Calculated properties

DFT-r2SCAN gives TaNF (I4/mmm) a volume of 13.5 Å³/atom.

DFT-HSE06 predicts that Li2MgS2 (Pmn21) has a volume of 18.6 Å³/atom.

DFT-r2SCAN gives SrBeO2 (R-3c) a volume of 13.1 Å³/atom.

DFT-PBEsol predicts that bromargyrite (AgBr) has a volume of 22.8 Å³/atom. In the lab, AgBr (Fm-3m) shows a volume of 24.04 Å³/atom (diffraction).

DFT (LDA) gives Sc3PbC (Pm-3m) a volume of 17.7 Å³/atom.

PBEsol+D3(BJ) gives HgZnSe2 (R3m) a volume of 24.7 Å³/atom.

DFT-PBE gives RbAg3Se2 (C2/m) a volume of 25.9 Å³/atom. In experiments on RbAg3Se2 (C2/m), the volume is 24.75 Å³/atom (diffraction).

DFT-PBEsol gives Na5As2H (R3m) a volume of 22.2 Å³/atom.